{"compound": "V5Ru4Ni", "space_group": "P4/mmm, No. 123", "method": "PBEsol+DMFT", "Sommerfeld parameter γ [mJ/(mol K²)]": 45.99}
{"compound": "Fe3Sn", "space_group": "P6_3/mmc, No. 194", "system": "uniaxial strain ∥ [1-100]: +1%, transverse dimensions constant", "method": "PBEsol+DMFT", "Sommerfeld parameter γ [mJ/(mol K²)]": 150.40}
{"compound": "dreyerite (BiVO4)", "measured": "BiVO4 (monoclinic, C2/c): linear thermal expansion coefficient 4.664 10⁻⁶/K (ceramic, 298 to 508 K, dilatometry)", "method": "r2SCAN", "average linear thermal expansion coefficient at 300 K [ppm/°C]": 8.274, "linear thermal expansion coefficient perpendicular to the c axis at 300 K [ppm/°C]": 5.679, "α_c at 300 K [ppm/°C]": 13.46, "macroscopic Grüneisen parameter at 300 K": 1.356, "C_p at 300 K [J/(mol K)]": 116.70, "third-law entropy at 298.15 K [J/(mol K)]": 143.10}
{"compound": "Tm3Rh4Ge13", "space_group": "Pm-3n, No. 223", "method": "r2SCAN", "energy above the convex hull [meV per atom]": 77, "DOS at the Fermi level [per eV per atom]": 0.27, "bare Sommerfeld coefficient [mJ/(mol K²)]": 13.0, "density [g/cc]": 8.74}
{"compound": "In2MoO6", "space_group": "P42/mnm", "method": "r2SCAN", "vib. entropy (50 K) [J/(mol K)]": 12.6, "vib. entropy (100 K) [J/(mol K)]": 45.9, "vib. entropy (200 K) [J/(mol K)]": 118.8, "vib. entropy (298 K) [J/(mol K)]": 181.8, "vib. entropy (600 K) [J/(mol K)]": 316.8, "vib. entropy (1000 K) [J/(mol K)]": 426.6}
{"compound": "Al8C3N4", "space_group": "R-3m, No. 166", "measured": "volume 10.93 Å³/atom (diffraction), density 3.05 g/cm³", "method": "r2SCAN", "volume V at T = 300 K [A^3/atom]": 11.11, "density ρ at T = 300 K [g/cc]": 3.07, "static-lattice bulk modulus [GPa]": 184, "bulk modulus (0 K) [GPa]": 179, "bulk modulus (300 K) [GPa]": 178, "C_p(300 K) [J/(mol K)]": 244}
{"compound": "TiAu2", "space_group": "I4/mmm, No. 139", "method": "PBEsol+DMFT", "Sommerfeld parameter γ [mJ/(mol K²)]": 7.119}
{"compound": "C4H12Br4CuN2", "space_group": "C2/c, No. 15", "system": "at 3 GPa", "method": "PBEsol+DMFT", "Sommerfeld parameter γ [mJ/(mol K²)]": 34.45}